DFT results

When orthorhombic TlLuYF₇ (space group No. 63) is calculated with DFT-HSE06, the theoretical energy gap is 6.57 eV. We ran PBE+D3 on orthorhombic KAuO₂ (space group No. 63) (uniaxial strain ε = -1% along [001]) and found that its theoretical energy gap is 1.46 eV. When orthorhombic In₂BP₂As (space group No. 44) is calculated with SCAN, the theoretical energy gap is 0.54 eV. We ran DFT-r2SCAN on tetragonal CuZn₂InSe₄ (space group No. 82) and found that its theoretical energy gap is 0.66 eV. We ran DFT-HSE06 on monoclinic CdV₂O₆ (space group No. 8) and found that its theoretical energy gap is 3.93 eV. When rock-salt NaBr (space group Fm-3m) (-1.5% biaxial strain in the (110) plane) is calculated with DFT-HSE06, the theoretical energy gap is 5.29 eV. As measured, unstrained NaBr (Fm-3m) has a band gap of 7.1 eV. When orthorhombic ThZrIr₂Sb₂ (space group No. 31) is calculated with DFT-HSE06, the theoretical energy gap is 1.62 eV. We ran HSE06@PBE on ilmenite-type MgGeO₃ (space group No. 148) and found that its theoretical energy gap is 5.72 eV. When MgGeO3 (Pbca) is measured, the optical gap is 5.68 eV (polycrystal, 295 K, diffuse reflectance). When hexagonal LiYPd₂As₂ (space group No. 194) is calculated with DFT-r2SCAN, the theoretical energy gap is 0.00 eV. We ran GW (G0W0 from PBE) on trigonal In₂AlAs₃ (space group No. 156) and found that its theoretical energy gap is 0.82 eV. When MgBeH4 (space group Cmcm) is calculated with DFT-HSE06, the theoretical energy gap is 4.08 eV. We ran DFT-r2SCAN on monoclinic SrCaFe₂O₆ (space group No. 8) and found that its theoretical energy gap is 0.00 eV. When LuOCl (space group R-3m) (start: r²SCAN) is calculated with GW (G0W0 from r2SCAN), the theoretical energy gap is 6.97 eV. When cubic Mg₂SiSe₄ (space group No. 227) is calculated with HSEsol, the theoretical energy gap is 0.88 eV. When chalcopyrite BeSiN₂ is calculated with DFT-HSE06, the theoretical energy gap is 4.87 eV. When LuZnON (space group P3m1) is calculated with DFT-HSE06, the theoretical energy gap is 3.15 eV. When trigonal Cu₂InGaO₄ (space group No. 164) is calculated with PBE0, the theoretical energy gap is 2.67 eV. We ran DFT-r2SCAN on LaVFeB6 (space group Imm2) and found that its theoretical energy gap is 0.00 eV. When hexagonal KTa₃O₅F₆ (space group No. 189) is calculated with DFT-HSE06, the theoretical energy gap is 5.57 eV. When monoclinic Zn₄TeSeS₂ (space group No. 6) (superlattice with a 2 + 2 repeat) is calculated with HSE06@PBE, the theoretical energy gap is 1.86 eV. We ran DFT-HSE06 on orthorhombic NbZrVN₃ (space group No. 42) and found that its theoretical energy gap is 0.00 eV. We ran r2SCAN+U on monoclinic Na₂MgMnO₄ (space group No. 10) and found that its theoretical energy gap is 1.71 eV. We ran DD-r2SCANH with spin-orbit coupling on elpasolite Cs₂NaBiCl₆ and found that its theoretical energy gap is 5.17 eV. Experimentally, it has an optical gap of 3.42 eV (UV-vis absorption). When orthorhombic LaInO₃ (space group No. 62) is calculated with DFT-PBE, the theoretical energy gap is 2.73 eV. We ran DFT-HSE06 on Ba2BiAcO6 (space group C2/m) and found that its theoretical energy gap is 3.36 eV. We ran DFT-HSE06 on rhombohedral Al₂PbAs₂Se (space group No. 160) and found that its theoretical energy gap is 0.99 eV. We ran DFT-HSE06 on KCuAl2Te4 (space group Ama2) and found that its theoretical energy gap is 1.58 eV. When ZrPdSn (space group F-43m) is calculated with DFT-HSE06, the theoretical energy gap is 0.67 eV. We ran DFT-r2SCAN on Cd2SSe (space group P-6m2) and found that its theoretical energy gap is 0.71 eV. When TaO2F (space group Pnma) is calculated with DFT-HSE06, the theoretical energy gap is 3.97 eV. When TaO2F (perovskite-type with empty A site, Pm-3m) is measured, the band gap is 4.1 eV (powder, diffuse reflectance). We ran DFT-r2SCAN on Zr5Cr2H13 (space group I-4m2) and found that its theoretical energy gap is 0.00 eV. We ran DFT-HSE06 on cubic LiAlSi (space group No. 216) and found that its theoretical energy gap is 0.49 eV.